First-principles data

## lead dichloride in Fm$\bar{3}$m
PET-OMAD-S (machine-learned potential) results
polycrystalline longitudinal elastic wave velocity v$_l$: 3.217 km s⁻¹
v$_t$ (polycrystal): 1.418 km s⁻¹
Debye temperature from elastic constants: 157.6 K
measured: PbCl2 (orthorhombic, Pnma): longitudinal speed of sound = 2.698 km/s (298 K, isotropic Hill average from single-crystal constants, Brillouin scattering elastic constants), transverse speed of sound = 1.323 km/s (single crystal, 298 K, isotropic Hill average from single-crystal elastic constants, Brillouin scattering), Debye temperature = 148.7 K (single crystal, 298 K, from elastic constants, isotropic Hill average from single-crystal elastic constants, Brillouin scattering)

## Cs$_2$SiTe$_3$ in C2/m
PBE results
calculated band-gap energy: 1.18 eV

## face-centered cubic rhenium
PBEsol results
atomic volume: 14.6 Å³/atom
measured: Re (P63/mmc): volume = 14.71 Å³/atom (diffraction)

## cadmium telluride, -1.2% biaxial strain in the (001) plane
PET-OMAD-S (machine-learned potential) results
atomic volume: 34.0 Å³/atom
measured: unstrained CdTe (F-43m): volume = 34.01 Å³/atom (diffraction)

## Ba2Mn3As2O2 in I4/mmm, double counting: following, kelvin: 600
PBEsol+DMFT at 600 K, paramagnetic results
DMFT band gap in the paramagnetic phase: 1.1 eV
maximum single-axis long-lived local moment of the paramagnetic phase from DMFT: 4.8 μB
maximum DMFT instantaneous local moment √⟨m_z²⟩: 4.80 μB

## VGeSi in I4mm
PBEsol results
N(E) within ~0.2 eV of E$_F$: 0.414 states/eV per atom
average electron speed at the Fermi level: 4.915 10⁵ m/s
G$_{VRH}$: 127.3 GPa
VRH-averaged elastic modulus E: 303.6 GPa
elastic constant C$_{11}$: 250.5 GPa
elastic constant C$_{12}$: 146.1 GPa

## Na3PO2S2 in Pca21
r2SCAN+rVV10 results
net magnetization: 0.00 Bohr magnetons per atom

## sodium gold arsenide (Na$_2$AuAs) in F$\bar{4}$3m
r²SCAN results
ρ$_{calc}$: 6.94 g/cc
formation energy ΔE$_{cp}$ relative to the most competing phases: 212 meV atom⁻¹
cohesive energy E$_c$: 2.49 eV/atom
Fermi-level density of states: 0.05 per eV per atom

## sodium azide in C2/m
DD-RSH-CAM results
calculated band-gap energy: 7.93 eV

## NaSrBi in P63/mmc
r2SCAN+rVV10 results
formation energy from the elements: -0.85 eV/atom

## CuHFCl in R3m, sheet, 2 layers
PBE+D3(BJ) results
remark: doubtful
cleaving energy: 0.80 J/m²

## K-Au-Tl-Sn compound K$_4$AuTlSn$_3$ in P1
HSE06 results
calculated minimum direct energy gap: 0.65 eV

## Ca$_2$Ni$_2$CN in P4/mmm
r2SCAN+rVV10 results
atomic volume: 15.2 Å³/atom

## β-thorium disilicide
PBEsol with the coupling to phonons results
γ: 4.57 mJ/(mol K²)

## RbTlI$_3$Br in I4mm
r²SCAN results
ρ$_{calc}$: 4.59 g/cc
formation energy ΔE$_{cp}$ relative to the most competing phases: 33 meV atom⁻¹
cohesive energy E$_c$: 2.22 eV/atom

## yttrium platinum silicide (YPt$_2$Si$_2$) in P4/nmm
r²SCAN results
B$_0$: 167 GPa

## hexagonal Cs3AuTe in P63/mmc, 2 GPa
PBEsol results
calculated band-gap energy: 1.34 eV

## manganese platinum silicide (MnPtSi) in Pnma
r²SCAN results
shear modulus G: 51 GPa
modulus of elasticity: 136 GPa

## YTe$_2$S in Cmcm
r2SCAN+rVV10 results
solar absorptivity of a planar surface: 37 %
quasi-static Q$_{LSPR}$ (−ε$_1$/ε$_2$) at 633 nm: 1.91
R(633 nm): 69 %

## B2 IrAl
PBEsol results
B$_0$: 249 GPa

## barium thallium oxide (Ba$_3$TlO) in Pm$\bar{3}$m
PBE results
formation energy from the elements: -1.21 eV/atom

## potassium bismuth tungsten oxide (K$_5$BiWO$_4$) in P2$_1$
r2SCAN, of the electrons alone, at long wavelengths results
real part of the refractive index: 2.184
birefringence magnitude: 0.250

## Y-Fe-Ga compound YFe$_6$Ga$_6$ in Immm
r²SCAN results
largest local moment: 2.47 μB
magnetic polarization J: 0.83 T
spin polarization ratio at the Fermi energy (absolute value): 46 %
measured: YFe6Ga6 (alloy, I4/mmm): ordered moment = 1.68 μB (for Fe, 15 K, neutron powder diffraction), saturation moment per atom = 0.6615 μB (magnetization)

## Tc-Mn-Ir compound TcMn$_6$Ir$_6$ in P4/mmm
r²SCAN results
atomic volume: 13.8 Å³/atom